Simulation summary

At the r²SCAN level, trigonal Pd25Ge9 (palladium germanide) (P-3, #147) shows an E_f of -0.45 eV per atom.

At the r²SCAN level, monoclinic Ta-Rh-Pt compound TaRhPt3 (C2/c, #15) shows a Ta 5d contribution to N(EF) in states per eV per Ta atom of 0.70, a Rh 4d contribution to N(EF) in states per eV per Rh atom of 1.37 and a Pt 5d contribution to N(EF) in states per eV per Pt atom of 0.76.

According to HSE06, monoclinic C8H4Br6 (P2_1/c, #14) has a theoretical electronic band gap of 4.10 eV.

According to r²SCAN+rVV10, LiTa3O8(010) on an AlN(10-10) substrate has a work of separation of 2.58 J m-2, a minimum interfacial distance of 1.83 Å and a dipole-induced potential shift at the interface of -0.330 eV.

According to r²SCAN, cubic Y-Mg compound YMg7 (P-43m, #215) has a density of 2.22 g/cc, a crystal binding energy relative to isolated atoms of 2.01 eV per atom and an electronic DOS g(EF) of 0.656 per eV per atom.

According to r²SCAN, tetragonal Ca-Y-In compound Ca2YIn3 (P4/mmm, #123) has a C11 of 56.6 GPa, a C12 of 42.0 GPa, a C13 of 35.7 GPa, a C33 of 59.5 GPa, a C44 of 42.7 GPa and a C66 of 45.4 GPa.

At the PBEsol level, Cr4N (Cmmm) (at 7.5 GPa) shows a density of states within about 0.2 eV of the Fermi energy of 1.022 states/eV per atom.

At the r²SCAN level, orthorhombic Ca7CrN6 (calcium chromium nitride) (Pbcn, #60) shows a magnetic moment per atom of 0.00 μ_B/atom.

According to r²SCAN+rVV10, Te34Se30S22Ge14 glass (remark: a learned potential made the glass; its conductivities tend to be high) has a 300 K min. thermal conductivity (Cahill-Pohl) of 0.26 W/m·K, a κ_min (Cahill-Pohl, high-T limit) of 0.26 W/m·K, a longitudinal acoustic velocity of 2.25 km/s and a shear wave speed of 1.24 km/s.

At the r²SCAN level, tetragonal Ta-Rh-Cu compound Ta2Rh9Cu (P4/mmm, #123) shows a density of states at the Fermi level with spin-orbit coupling of 0.86 per eV per atom and a binding energy per atom relative to free atoms (SOC included) of 5.92 eV per atom.

At the r²SCAN + spin-orbit coupling level, hole-type charge carriers in orthorhombic BaCaMgSb2 (barium calcium magnesium antimonide) (Cmc2_1, #36) (remark: The undoped crystal's own electrons and holes change the coefficient by 10 μV/K or more up to 10¹⁸ per cm³ at 600 K and up to 10¹⁹ at 900 K, and the second set's often at heavier doping and lower temperature too. Those values hang on the gap, and on giving electrons and holes the same relaxation time. r2SCAN usually makes a gap too narrow. HSE06 gives these bands a gap of 0.63 eV) shows a S (300 K, doping 1e+18 cm⁻³) of 364 μV K⁻¹, a S (300 K, doping 1e+19 cm⁻³) of 178 μV K⁻¹, a S (300 K, doping 1e+20 cm⁻³) of 58 μV K⁻¹ and a S (300 K, doping 1e+21 cm⁻³) of 23 μV K⁻¹.

According to r²SCAN, monoclinic Mg-Pt-Au compound Mg8PtAu2 (C2/m, #12) has a density of electronic states at εF of 0.33 per eV per atom.

According to r²SCAN, monoclinic Ca-Rh-Au compound Ca8RhAu2 (C2/m, #12) has a C44 of 13.5 GPa, a C55 of 12.7 GPa, a C66 of 17.0 GPa, a C15 of 4.7 GPa, a C25 of 0.6 GPa and a C35 of 2.5 GPa.

At the r²SCAN level, monoclinic Na3LaNd2Te6 (sodium lanthanum neodymium telluride) (C2/m, #12) shows a mh* (Fröhlich model) of 0.64 m₀ and a Fröhlich effective mass for electrons of 0.50 m₀.

At the HSE06 level, tetragonal lanthanum ferrite (LaFeO3) (P4mm, #99) shows a magnitude of the largest Fe magnetic moment within atomic spheres of 3.91 μB. Experiment gives LaFeO3 (Pnma) an ordered moment of 4.6 μB (for Fe).

According to r²SCAN+U, monoclinic MgMnV2O6 (magnesium manganese vanadium oxide) (Cm, #8) has an E_f of -2.51 eV per atom.

At the r²SCAN+U level, a statistically disordered mixed crystal of ZnVFeO4 (Fd-3m, #227) shows a mixing enthalpy ΔH_mix of 6.5 meV per atom, a regular-solution interaction parameter of 0.091 eV per shared site, a net spin magnetization of 0.00 μ_B/atom, a density of 5.23 g/cc and a volume in excess of the Vegard's law prediction of 0.1 %.

According to r²SCAN+U, Cs2NiSF6 (I4/mmm) has a magnetic moment per atom of 0.00 μ_B/atom.

According to r²SCAN+rVV10 with HSE06 band edges, the Nb_{W} defect in hexagonal ordered W0.5Mo0.5Se2 (P-6m2, #187) (in the growth regime where the defect forms most readily) has a defect formation energy E^f for a mid-gap Fermi level of -0.24 eV.

At the r²SCAN+rVV10 level, Xe(110) on a Ba4Ta2O9(0001) substrate shows a work of separation of 0.226 J m-2, a minimum interfacial distance of 3.30 Å and a dipole-induced potential shift at the interface of 0.290 eV.

According to r²SCAN, tetragonal LGSe (LiGaSe2) (I-42d, #122) has a wavenumber of the lowest-lying optical phonon at the Brillouin zone centre (negative if imaginary) of 76.12 cm^-1, a one-third of the trace of the high-frequency dielectric tensor of 5.331, a zero-frequency electronic refractive index (directional average) of 2.309 and a double refraction (ne − no) of 0.085.

At the r²SCAN level, BaAu2In (Pnma) shows a ρ × λ (worst axis) of 59.6 ×10⁻¹⁶ Ω m².

At the r²SCAN level, monoclinic AgSn11O24 (silver tin oxide) (P2/m, #10) shows a bulk modulus B of 197 GPa.

At the r²SCAN+U level, orthorhombic Y2FeO5 (yttrium iron oxide) (Pnma, #62) shows a V/N of 13.2 Å³/atom.

According to r²SCAN, Zr6MnTe2 (P-62m) has a C11 of 183 GPa, a C12 of 90.9 GPa, a C13 of 78.1 GPa, a C33 of 136 GPa and a C44 of 70.3 GPa.

At the HSE06 level, monoclinic ordered BeGeSb0.5P1.5 (C2, #5) shows a theoretical min. direct gap of 1.41 eV.

At the r²SCAN level, Aurivillius-phase strontium bismuth tantalate (Cmc2_1, #36) shows an average on-site harmonic force constant for strontium of 124 N/m, an average on-site harmonic force constant for bismuth of 186 N/m, an average on-site harmonic force constant for tantalum of 500 N/m and an average on-site harmonic force constant for oxygen of 194 N/m.

According to optB88-vdW, chalcopyrite zinc tin arsenide has a theoretical electronic band gap of 0.00 eV. As measured, it has a band gap of 0.7 eV (polycrystal, thermal gap from Arrhenius slope of high-temperature conductivity).

At the r²SCAN+rVV10 level, amorphous Hf57Zr23Ta15Si5 oxide (remark: a learned potential made the glass) shows a density of 8.10 g/cc.

At the r²SCAN+U level, the (2-1-14) facet of trigonal SnCoTeO6 (P-31c, #163) (top layer half a layer of O, then half a layer of O and O) shows an energy of occupied surface states above the valence band maximum of 0.64 eV and an isotropic part of the surface stress tensor (positive for tension) of 1.0 N/m.

At the WC level, monoclinic CaMg3Ti4O12 (calcium magnesium titanium oxide) (Pm, #6) (remark: doubtful: it includes the strain energy of another functional's geometry) shows a ΔH_mix relative to CaTiO3 (Pnma) and MgTiO3 (Pnma) of 13.28 meV per atom.

According to r²SCAN with HSE06 band edges, Cs vacancy in Cs2Pd(N3)4 (P21/c) (in equilibrium with the phases into which the crystal would decompose) (remark: further charges may be stable) has a defect formation energy E^f for a mid-gap Fermi level of 3.11 eV.